Calculated properties

Compound, Space group, Case, Functional, Remark, Calculated bandgap energy [eV], measured
K₃ClBr₂, #164, -, DFT (PBEsol), -, 4.44, -
Cs₂ThBr₅I, #107, +0.8% [100] uniaxial strain, PBE0, -, 5.58, -
Sr₂Ag₃ZnGe₄, #115, -, DFT (r2SCAN), -, 0.00, -
NiV2Te5, Cmcm, -, hybrid DFT (HSE06), -, 0.00, -
GeF₃, #148, -, hybrid DFT (HSE06), -, 5.77, -
La₂YP₃, #139, -, r2SCAN+rVV10, -, 0.00, -
TaCoIrAl₅, #1, -, DFT (r2SCAN), -, 0.00, -
Rh2O3(III)-type diindium trioxide, -, -, hybrid DFT (HSE06), -, 2.61, "In2O3 (Ia-3): optical gap = 3.7 eV (roughly, the onset of strong absorption, above a weak onset, at an unstated temperature)"
NaCd₂InO₄, #121, -, hybrid DFT (HSE06), -, 1.98, -
Cs₂RbNpO₅, #71, -, DFT (r2SCAN), -, 1.28, -
ordered SnS₀.₅Se₀.₅, #26, "2D slab, layer count 4", HSE06@PBE, -, 0.95, -
CaSO3, P21/c, -, hybrid DFT (HSE06), -, 6.45, -
RbGdSiSe₄, #4, -, hybrid DFT (HSE06), -, 3.10, -
CuSbTe, #15, -, hybrid DFT (HSE06), -, 0.21, -
titanium(III) phosphide, #109, non-spin-polarized, DFT (r2SCAN), -, 0.00, -
LiAc₃V₂O₉, #5, -, hybrid DFT (HSE06), -, 2.44, -
Cs₃Ag₂CaBr₉, #164, -, hybrid DFT (HSE06), -, 0.00, -
Ag₆In₂SnSb, #187, -, DFT (PBEsol), -, 0.00, -
Al₃NPAs, #44, (001) plane strained biaxially by -3%, DFT (r2SCAN), -, 0.21, -
SiSSe, Cmmm, at 4 GPa, optPBE-vdW, -, 1.89, -
Li(NH₃)₂NH₂, #20, -, hybrid DFT (HSE06), -, 4.19, -
As2S5, Fdd2, -, hybrid DFT (HSE06), -, 2.98, As2S5 (amorphous): optical gap = 2.2 eV (optical absorption edge)
ordered VI₀.₅Cl₂.₅, #1, -, hybrid DFT (HSE06), -, 2.42, -
A-type dicerium trioxide, -, based on the r²SCAN + U crystal structure, HISS, -, 4.07, band gap = 2.4 eV (optical measurement)
YSi3, Cmcm, -, hybrid DFT (HSE06), -, 0.00, -
Sb₄N₆O, #58, -, DFT (PBEsol), -, 1.01, -
Tl4NpSe4, C2/m, -, hybrid DFT (HSE06), -, 1.24, -
LiMoO₂, #2, -, hybrid DFT (HSE06), -, 1.81, -
K₂SnHfTeSe₃, #6, -, DFT (PBEsol), doubtful: the gap is so narrow that the bands may be crossed or inverted, 0.09, -
Rh₃AuAl₄, #123, -, hybrid DFT (HSE06), -, 0.00, -
AuNiS2, R-3m, -, DFT (LDA), -, 0.00, -
Mo2RhAl, P4/mmm, -, SCAN, -, 0.00, -